DFT results

r²SCAN gives Cr₅Rh₆Al (No. 71) an atomisation energy per atom of 4.77 eV atom⁻¹, a Fermi-level density of states of 0.80 per eV per atom, an unrenormalised electronic heat capacity coefficient of 22.6 mJ/(mol K²) and a theoretical density of 9.21 g cm⁻³.
r2SCAN+rVV10 gives BaSrMgAs₂ (No. 36) a phonon contribution to the entropy (T = 50 K) of 26.0 J/(mol K), a phonon contribution to the entropy (T = 100 K) of 74.0 J/(mol K), a phonon contribution to the entropy (T = 200 K) of 145.5 J/(mol K), a phonon contribution to the entropy (T = 298 K) of 192.0 J/(mol K), a phonon contribution to the entropy (T = 600 K) of 277.0 J/(mol K) and a phonon contribution to the entropy (T = 1000 K) of 340.5 J/(mol K).
r2SCAN+rVV10 gives Cs2SrCd2Te4 (C2/m) a phonon contribution to the entropy (T = 50 K) of 106.2 J/(mol K), a phonon contribution to the entropy (T = 100 K) of 225.9 J/(mol K), a phonon contribution to the entropy (T = 200 K) of 369.9 J/(mol K), a phonon contribution to the entropy (T = 298 K) of 457.2 J/(mol K), a phonon contribution to the entropy (T = 600 K) of 612.9 J/(mol K) and a phonon contribution to the entropy (T = 1000 K) of 727.2 J/(mol K).
r²SCAN gives Ca₃Al₃NbSi₂O₁₄ (No. 150) a CV at 50 K of 51 J/(mol K), a CV at 100 K of 152 J/(mol K), a CV at 200 K of 301 J/(mol K), a CV at 298 K of 393 J/(mol K), a CV at 600 K of 511 J/(mol K) and a CV at 1000 K of 547 J/(mol K).
r²SCAN predicts that Nb3Co2Si (Fd-3m) has a CV at 50 K of 28.8 J/(mol K), a CV at 100 K of 79.2 J/(mol K), a CV at 200 K of 123.0 J/(mol K), a CV at 298 K of 136.2 J/(mol K), a CV at 600 K of 146.4 J/(mol K) and a CV at 1000 K of 148.2 J/(mol K).
r²SCAN predicts that BaPtSn₂Ge (No. 107) has an energy above the ground-state hull of 1 meV atom⁻¹, an atomisation energy per atom of 4.34 eV atom⁻¹, a Fermi-level density of states of 0.29 per eV per atom, an unrenormalised electronic heat capacity coefficient of 3.40 mJ/(mol K²), a theoretical density of 8.47 g cm⁻³ and a spin-orbit-corrected formation energy per atom of -0.704 eV atom⁻¹.
r²SCAN gives CaPd2Sn (R-3m) an energy above the ground-state hull of 41 meV atom⁻¹, an atomisation energy per atom of 4.11 eV atom⁻¹, a Fermi-level density of states of 0.46 per eV per atom, an unrenormalised electronic heat capacity coefficient of 4.32 mJ/(mol K²), a theoretical density of 7.24 g cm⁻³ and a spin-orbit-corrected formation energy per atom of -0.721 eV atom⁻¹.
PBEsol+DMFT gives SrFeCoP₂ (No. 119) an electronic specific heat coefficient of 6.435 mJ/(mol K²).
r²SCAN gives Ba₂Pt₃InSn₄ (No. 115) an energy above the ground-state hull of 27 meV atom⁻¹, an atomisation energy per atom of 4.43 eV atom⁻¹, a Fermi-level density of states of 0.40 per eV per atom, an unrenormalised electronic heat capacity coefficient of 9.5 mJ/(mol K²), a theoretical density of 9.52 g cm⁻³ and a spin-orbit-corrected formation energy per atom of -0.754 eV atom⁻¹.
r2SCAN+rVV10 predicts that amorphous Ga–As–Se (28 at.% Ga, 36 at.% As and 36 at.% Se) (remark: a learned potential made the glass) has a vibrational contribution to the entropy at 300 K of 4.52 k_B per atom and an energy of zero-point motion of 28.6 meV atom⁻¹.
r2SCAN+rVV10 gives Ag₂CdSiTe₂Se₂ (No. 5) a CV at 50 K of 92.8 J/(mol K), a CV at 100 K of 144.8 J/(mol K), a CV at 200 K of 179.2 J/(mol K), a CV at 298 K of 189.6 J/(mol K), a CV at 600 K of 196.8 J/(mol K) and a CV at 1000 K of 198.4 J/(mol K).
PET-OMAD-S (machine-learned potential) predicts that wurtzite ZnSe (at 2 GPa) has a lowest ω_opt(Γ) (< 0 if imaginary) of 48.97 cm-1, a mean coefficient of linear thermal expansion at T = 300 K of 3.854 ppm/K, a basal-plane linear expansion coefficient α⊥ at 300 K of 3.421 ppm/K, a CTE ∥ c at 300 K of 4.720 ppm/K, a mode-averaged Grüneisen parameter at T = 300 K of 0.458 and a Cp at 300 K of 47.18 J/(mol K). Measurements on ZnSe (F-43m) at ambient pressure find a linear thermal expansion coefficient of 7.8 10⁻⁶/K (300 K, handbook value), a linear thermal expansion coefficient of 7.57 10⁻⁶/K (CVD), a linear thermal expansion coefficient of 7 10⁻⁶/K (298 K, approximate value), a Grüneisen parameter of 0.75 (high-temperature value, thermal expansion) and a heat capacity of 49 J/(mol K) (300 K).
r²SCAN gives BaIrO3 (R-3m) an energy above the ground-state hull of 17 meV atom⁻¹, an atomisation energy per atom of 5.35 eV atom⁻¹, a Fermi-level density of states of 0.39 per eV per atom, an unrenormalised electronic heat capacity coefficient of 4.65 mJ/(mol K²), a theoretical density of 8.94 g cm⁻³ and a spin-orbit-corrected formation energy per atom of -1.829 eV atom⁻¹. As measured, BaIrO3 (3C) has a Sommerfeld coefficient of 6.85 mJ/(mol K²) (low-temperature specific heat). As measured, BaIrO3 (5H, C2/m) has a density of 9.08 g/cm³ (crystallographic density).
r²SCAN gives Sc₂Ir₃ZnSi₄ (No. 115) an energy above the ground-state hull of 88 meV atom⁻¹, an atomisation energy per atom of 5.80 eV atom⁻¹, a Fermi-level density of states of 0.50 per eV per atom, an unrenormalised electronic heat capacity coefficient of 11.8 mJ/(mol K²), a theoretical density of 8.87 g cm⁻³ and a spin-orbit-corrected formation energy per atom of -0.840 eV atom⁻¹.
GGA-PBEsol gives Pb₃SnSe₄ (No. 65) a lowest ω_opt(Γ) (< 0 if imaginary) of 35.66 cm-1, a mean coefficient of linear thermal expansion at T = 300 K of 18.64 ppm/K, a mode-averaged Grüneisen parameter at T = 300 K of 2.089, a Cp at 300 K of 203.20 J/(mol K) and an entropy (298.15 K) of 394.72 J/(mol K).
r2SCAN+rVV10 predicts that ZnTiF₆·6H₂O (No. 148) has a phonon contribution to the entropy (T = 50 K) of 49 J/(mol K), a phonon contribution to the entropy (T = 100 K) of 133 J/(mol K), a phonon contribution to the entropy (T = 200 K) of 296 J/(mol K), a phonon contribution to the entropy (T = 298 K) of 434 J/(mol K), a phonon contribution to the entropy (T = 600 K) of 738 J/(mol K) and a phonon contribution to the entropy (T = 1000 K) of 996 J/(mol K).
r²SCAN gives TiCo6Ge6 (P6/mmm) an energy above the ground-state hull of 76 meV atom⁻¹, an atomisation energy per atom of 4.48 eV atom⁻¹, a Fermi-level density of states of 0.40 per eV per atom, an unrenormalised electronic heat capacity coefficient of 12.2 mJ/(mol K²) and a theoretical density of 8.50 g cm⁻³.
PBEsol+DMFT predicts that Nb4CrOsB4 (P4/m) has an electronic specific heat coefficient of 13.21 mJ/(mol K²).
r²SCAN predicts that ScPt₆In (No. 123) has an energy above the ground-state hull of 0.0 meV atom⁻¹, an atomisation energy per atom of 5.86 eV atom⁻¹, a Fermi-level density of states of 0.69 per eV per atom, an unrenormalised electronic heat capacity coefficient of 12.96 mJ/(mol K²), a theoretical density of 17.3 g cm⁻³ and a spin-orbit-corrected formation energy per atom of -0.758 eV atom⁻¹.
r²SCAN predicts that amorphous Ni–Si–N (55 at.% Ni, 14 at.% Si and 31 at.% N) (remark: a learned potential made the glass) has a DOS(EF) of 0.52 per eV per atom and a bare Sommerfeld coefficient of 1.4 ×10⁻⁴ k_B/K per atom.
r2SCAN+U gives MnAsO₄ (No. 14) a CV at 50 K of 14.4 J/(mol K), a CV at 100 K of 42.6 J/(mol K), a CV at 200 K of 82.8 J/(mol K), a CV at 298 K of 106.8 J/(mol K), a CV at 600 K of 135.0 J/(mol K) and a CV at 1000 K of 144.0 J/(mol K).
PBEsol+DMFT gives Fe5Ir4 (I4/mmm) (+3.6% shear strain between [110] and [001]) (remark: not the ground state) an electronic specific heat coefficient of 63.666 mJ/(mol K²).
PBEsol+DMFT predicts that the (100) surface of ZrMoN (P4/nmm) (4.8 Å film) has an electronic specific heat coefficient of 10.164 mJ/(mol K²).
r²SCAN gives Sc2Nb3C4 (C2/m) an energy above the ground-state hull of 18 meV atom⁻¹, an atomisation energy per atom of 7.17 eV atom⁻¹, a Fermi-level density of states of 0.34 per eV per atom, an unrenormalised electronic heat capacity coefficient of 7.29 mJ/(mol K²) and a theoretical density of 5.94 g cm⁻³.